Simulation summary

Task: estimate the PBEsol result for Ru2Cu [P-3m1].
Answer: S at 298.15 K 96.00 J/(mol K)

Q: What does PBEsol give for hcp Lu?
A: The frequency of the lowest Γ-point optical mode (negative values denote imaginary frequencies) is 71.96 cm⁻¹, the linear CTE α<sub>avg</sub> (300 K) is 8.591 10⁻⁶/K, the linear thermal expansion coefficient perpendicular to the c axis at 300 K is 5.660 10⁻⁶/K, the c-axis coefficient of thermal expansion (CTE) at 300 K is 14.45 10⁻⁶/K, the Gruneisen gamma at 300 K is 0.848 and the C<sub>p</sub> at 300 K is 25.85 J/(mol K).
As measured, Lu (P63/mmc) has a linear thermal expansion coefficient of 9.9 10⁻⁶/K (hcp, 298 K), a linear thermal expansion coefficient of 4.8 10⁻⁶/K (in the basal plane, 295 K, CRC Handbook rare-earth table), a linear thermal expansion coefficient of 20 10⁻⁶/K (along c, 293 K), a Grüneisen parameter of 1.15 (hcp) and a heat capacity of 27.1 J/(mol K) (hexagonal, 298 K).

Q: What does PET-MAD, anharmonic (SCPH), at 300 K, on a structure that the potential relaxed and DFT didn't give for MgZnNF [Imma] (temperature: 300)?
A: The V(300 K) from SCPH with an ML potential is 11.11 Å³/atom and the vibrational entropy at 300 K from SCPH with a machine-learning potential is 85.6 J/(mol K).

Q: What does a learned potential, harmonic, at constant volume, on a structure that the potential relaxed and DFT didn't give for Ba(SCN)<sub>2</sub> [C2/m]?
A: The harmonic vibrational heat capacity at T = 298 K using a machine-learning force field (MLFF) is 132.3 J/(mol K).

Task: estimate the PET-OMAD-S (machine-learned potential) result for wurtzite InAs.
Answer: frequency of the lowest Γ-point optical mode (negative values denote imaginary frequencies) 40.01 cm⁻¹, linear CTE α<sub>avg</sub> (300 K) 6.724 10⁻⁶/K, linear thermal expansion coefficient perpendicular to the c axis at 300 K 7.503 10⁻⁶/K, c-axis coefficient of thermal expansion (CTE) at 300 K 5.166 10⁻⁶/K, Gruneisen gamma at 300 K 0.753 and C<sub>p</sub> at 300 K 47.86 J/(mol K)
In experiments on InAs (F-43m), the linear thermal expansion coefficient is 4.52 10⁻⁶/K (300 K) and the Grüneisen parameter is 0.54 (298 K). In experiments on InAs (sphalerite, F-43m), the heat capacity is 47.8 J/(mol K) (298.2 K). In experiments on InAs (zincblende, F-43m), the linear thermal expansion coefficient is 4.52 10⁻⁶/K (300 K).

Task: estimate the LDA result for ordered CaTe<sub>0.5</sub>Se<sub>0.5</sub> [P4/mmm].
Answer: linear CTE α<sub>avg</sub> (300 K) 15.30 10⁻⁶/K, Gruneisen gamma at 300 K 1.566, C<sub>p</sub> at 300 K 48.84 J/(mol K) and S at 298.15 K 75.14 J/(mol K)

Task: estimate the PET-OMAD-S (machine-learned potential) result for CSi<sub>7</sub> [P3m1] (remark: doubtful: differences from other cells or methods may come from unequal k-meshes, smearings or other settings).
Answer: linear CTE α<sub>avg</sub> (300 K) -0.645 10⁻⁶/K, Gruneisen gamma at 300 K -0.103 and S at 298.15 K 162.56 J/(mol K)

Q: What does PBEsol give for ordered InP<sub>0.75</sub>As<sub>0.25</sub> [R3m]?
A: The frequency of the lowest Γ-point optical mode (negative values denote imaginary frequencies) is 39.90 cm⁻¹, the linear CTE α<sub>avg</sub> (300 K) is 4.722 10⁻⁶/K, the Gruneisen gamma at 300 K is 0.617, the C<sub>p</sub> at 300 K is 45.98 J/(mol K) and the S at 298.15 K is 67.60 J/(mol K).

Task: estimate the PBEsol, harmonic result for K<sub>4</sub>In<sub>13</sub>Bi<sub>10</sub> [I-43m] (element: K).
Answer: PBEsol first phonon gap edge ratio (upper/lower, 1 if gapless) 1.15, harmonic ZPVE at the GGA-PBEsol level 14.7 meV atom⁻¹, vibrational contribution to the entropy at T = 298 K from DFT-PBEsol 1515 J/(mol K), average K vibrational frequency (PBEsol) 39 cm⁻¹ and PBEsol ⟨F⟩ of K 5 N/m

Q: What does PBEsol, quasi-harmonic to first order, at constant pressure give for Ti<sub>2</sub>MoSn [Cmcm]?
A: The heat capacity at constant pressure at 300 K by PBEsol is 94.8 J/(mol K).

Q: What does PBEsol, harmonic give for LiIrBeAl [F-43m] (element: Be)?
A: The PBEsol first phonon gap edge ratio (upper/lower, 1 if gapless) is 1.6, the harmonic ZPVE at the GGA-PBEsol level is 54.3 meV atom⁻¹, the vibrational contribution to the entropy at T = 298 K from DFT-PBEsol is 92.4 J/(mol K), the average Be vibrational frequency (PBEsol) is 330 cm⁻¹, the PBEsol ⟨F⟩ of Be is 60 N/m and the one-dimensional root mean square displacement of beryllium atoms at 0 K (PBEsol) is 0.0775 Å.

Task: estimate the PET-OMAD-S (machine-learned potential) result for InBNP [R3m].
Answer: S at 298.15 K 68.48 J/(mol K)

Q: What does PBEsol give for Rb3KH4 [Pm-3m] (remark: doubtful)?
A: The linear CTE α<sub>avg</sub> (300 K) is 38.70 10⁻⁶/K, the Gruneisen gamma at 300 K is 1.173, the C<sub>p</sub> at 300 K is 162.32 J/(mol K) and the S at 298.15 K is 241.84 J/(mol K).

Task: estimate the harmonic phonons (r2SCAN+U, with PBEsol+U's Born charges) result for Na<sub>3</sub>Li<sub>3</sub>Cr<sub>2</sub>F<sub>12</sub> [Ia-3d].
Answer: first phononic bandgap edge ratio f<sub>upper</sub>/f<sub>lower</sub> from r2SCAN+U (1 when there is no gap) 1.11, r2SCAN+U ZPE 57.2 meV atom⁻¹, phonon entropy at 298 K calculated with r²SCAN+U 438 J/(mol K) and phonon heat capacity at 298 K in the harmonic approximation (r2SCAN+U) 406 J/(mol K)

Q: What does PET-OMAD-S (machine-learned potential) give for Mg<sub>8</sub>Pb<sub>3</sub>Ge [Pm-3m]?
A: The linear CTE α<sub>avg</sub> (300 K) is 16.42 10⁻⁶/K, the Gruneisen gamma at 300 K is 1.184, the C<sub>p</sub> at 300 K is 288.8 J/(mol K) and the S at 298.15 K is 436.8 J/(mol K).

Task: estimate the PBEsol result for AlBAs<sub>2</sub> [R3m].
Answer: S at 298.15 K 90.44 J/(mol K)

Q: What does a learned potential, quasi-harmonic to first order, at constant pressure, on a structure that the potential relaxed and DFT didn't give for NaLi<sub>2</sub>In [Fm-3m]?
A: The heat capacity at constant pressure at 300 K by a learned potential is 96.8 J/(mol K).

Q: What does PET-OMAD-S (machine-learned potential) give for chalcopyrite CdSnAs2 [I-42d]?
A: The frequency of the lowest Γ-point optical mode (negative values denote imaginary frequencies) is 47.53 cm⁻¹, the linear CTE α<sub>avg</sub> (300 K) is 5.688 10⁻⁶/K, the Gruneisen gamma at 300 K is 0.649, the C<sub>p</sub> at 300 K is 95.60 J/(mol K) and the S at 298.15 K is 159.44 J/(mol K).
Experimentally, CdSnAs2 (I-42d) has a linear thermal expansion coefficient of 4.7 10⁻⁶/K (300 K), a heat capacity of 97.6 J/(mol K) and a standard entropy of 173.3 J/(mol K).

Task: estimate the r2SCAN, harmonic result for KBaRuH<sub>7</sub> [P-42<sub>1</sub>m].
Answer: band-edge frequency ratio f<sub>upper</sub>/f<sub>lower</sub> of the first phononic bandgap calculated with r2SCAN (1 if no gap exists) 1.39, zero-point vibrational energy (ZPVE) from the r2SCAN meta-GGA 141.2 meV atom⁻¹, r2SCAN vibrational entropy at 298 K 166 J/(mol K) and r2SCAN harmonic phonon heat capacity at 298 K 128 J/(mol K)

Q: What does PET-OMAD-S (machine-learned potential) give for anti-CdCl2-type Cs<sub>2</sub>O [R-3m] (P = 3 GPa)?
A: The S at 298.15 K is 126.18 J/(mol K).
When Cs2O (R-3m) at ambient pressure is measured, the standard entropy is 146.9 J/(mol K) (298.15 K, evaluated compilation).

Q: What does PBEsol, harmonic give for Zr<sub>3</sub>AsSe<sub>3</sub> [P6<sub>3</sub>/m]?
A: The PBEsol first phonon gap edge ratio (upper/lower, 1 if gapless) is 1, the harmonic ZPVE at the GGA-PBEsol level is 30.5 meV atom⁻¹ and the vibrational contribution to the entropy at T = 298 K from DFT-PBEsol is 233.8 J/(mol K).

Task: estimate the PET-OMAD-S (machine-learned potential) result for full-Heusler LiRhGa<sub>2</sub>.
Answer: frequency of the lowest Γ-point optical mode (negative values denote imaginary frequencies) 161.6 cm⁻¹, linear CTE α<sub>avg</sub> (300 K) 16.07 10⁻⁶/K, Gruneisen gamma at 300 K 1.971, C<sub>p</sub> at 300 K 93.40 J/(mol K) and S at 298.15 K 125.60 J/(mol K)

Task: estimate the PBEsol, quasi-harmonic to first order, at constant pressure result for Zr<sub>2</sub>HgN [P6<sub>3</sub>/mmc].
Answer: heat capacity at constant pressure at 300 K by PBEsol 89.2 J/(mol K)

Q: What does PBEsol give for hexagonal LiI?
A: The frequency of the lowest Γ-point optical mode (negative values denote imaginary frequencies) is 27.70 cm⁻¹, the mean electronic dielectric constant ε<sub>∞</sub> is 3.289, the linear CTE α<sub>avg</sub> (300 K) is 19.11 10⁻⁶/K, the linear thermal expansion coefficient perpendicular to the c axis at 300 K is 22.90 10⁻⁶/K, the Gruneisen gamma at 300 K is 0.766 and the C<sub>p</sub> at 300 K is 46.82 J/(mol K).
In experiments on LiI (Fm-3m), the linear thermal expansion coefficient is 58 10⁻⁶/K (273 K) and the heat capacity is 51.04 J/(mol K) (298 K). In experiments on LiI (NaCl structure, Fm-3m), the linear thermal expansion coefficient is 59 10⁻⁶/K (298 K, dilatometer) and the Grüneisen parameter is 2.19 (from thermal data). In experiments on LiI (phase not stated), the electronic permittivity is 3.8 (square of refractive index).